{"compound": "monoclinic Ba₂CaB₂O₆", "space_group": "C2/m", "method": "r²SCAN", "mean atomic volume [Å3/atom]": 14, "experiment": "volume 13.76 Å³/atom (diffraction)"}
{"compound": "BiMgInBr6", "space_group": "P-31c", "method": "r2SCAN+rVV10", "dNN(Mg–Br) [Å]": 2.68, "dNN(Bi–Br) [Å]": 2.87, "dNN(In–Br) [Å]": 3.23}
{"compound": "PdCu6", "space_group": "R-3m", "method": "r²SCAN", "number of electrons in occupied 4d states per Pd atom": 9.5, "barycentre of the filled part of the Pd 4d band referenced to the Fermi energy [eV]": -3.19, "number of electrons in occupied 3d states per Cu atom": 9.8, "barycentre of the filled part of the Cu 3d band referenced to the Fermi energy [eV]": -2.80}
{"compound": "Au(111) (Fm3̄m) on top of SrCO₃(001) (Pnma)", "method": "r2SCAN+rVV10", "d_min (film–substrate) [Å]": 3.07, "interfacial dipole [eV]": 1.15}
{"compound": "F-43m ZnTe(110) on I-42d AgAlTe2(110)", "method": "r2SCAN+rVV10", "ideal work of separation [J/m^2]": 0.835, "d_min (film–substrate) [Å]": 2.60, "interfacial dipole [eV]": -0.106}
{"compound": "Mg2SiGeO6", "space_group": "Amm2", "system": "2 + 2 superlattice", "method": "r²SCAN", "electron effective mass m* [m_e]": 0.42}
{"compound": "orthorhombic Ba₄B₂ON₄", "space_group": "Cmce", "system": "carbon-for-oxygen substitution", "method": "r2SCAN with HSE06 band edges", "number of unpaired spins in charge state -2": 0.00}
{"compound": "monoclinic Rh₂PtSn₄", "space_group": "C2/m", "method": "r²SCAN", "Re εr at 633 nm wavelength": -0.92, "imaginary permittivity ε″ at 633 nm": 21}